First-principles data

ordered Sc<sub>3</sub>As<sub>2</sub>Te<sub>0.5</sub>S<sub>0.5</sub> (No. 12), +2% strain applied along the [001] axis | PBEsol | volume per atom: 20.3 Å³ per atom
CeNiPN (P4/nmm) | r2SCAN | volume per atom: 14.0 Å³ per atom
LiHf<sub>2</sub>N<sub>3</sub> (No. 71) | r2SCAN | volume per atom: 11.3 Å³ per atom
tetragonal terbium cobalt boride TbCo₄B₄ (#137) | r2SCAN | volume per atom: 9.6 Å³ per atom
RbBO2 (R-3c) | r²SCAN+D4 | volume per atom: 15.9 Å³ per atom [expt.: volume 16.12 Å³/atom (293 K, diffraction)]
ordered K<sub>0.5</sub>Na<sub>0.5</sub>CuTe<sub>0.5</sub>Se<sub>0.5</sub> (No. 164), 2/2 superlattice | PBEsol | volume per atom: 23.7 Å³ per atom
SmAlSF<sub>4</sub> (No. 38) | r²SCAN+rVV10 | volume per atom: 13.9 Å³ per atom
BeZnSi<sub>2</sub>Sb<sub>3</sub>P (No. 1) | PBEsol | volume per atom: 23.3 Å³ per atom
double perovskite barium holmium tantalate | PET-OMat-S (machine-learned potential) | volume per atom: 15.4 Å³ per atom
Ti<sub>3</sub>IrGa<sub>5</sub> (No. 189) | MS-PBEl | volume per atom: 15.7 Å³ per atom
Y<sub>4</sub>SbS<sub>2</sub> (No. 63) | r2SCAN | volume per atom: 24.8 Å³ per atom
SnPbSSe (P2/m) | MS-B86bl | volume per atom: 27.2 Å³ per atom
ordered NaHg<sub>0.5</sub>Zn<sub>0.5</sub>Br<sub>3</sub> (No. 155) | r²SCAN+rVV10 | volume per atom: 29.7 Å³ per atom
Ba<sub>2</sub>Ir<sub>3</sub>Pt (No. 166) | PBEsol | volume per atom: 20.0 Å³ per atom
Be<sub>2</sub>AlVO<sub>6</sub> (No. 5) | r2SCAN | volume per atom: 8.5 Å³ per atom
BaCu<sub>2</sub>O<sub>2</sub> (No. 141) | HSE06 | volume per atom: 16.6 Å³ per atom [expt.: volume 16.48 Å³/atom (diffraction)]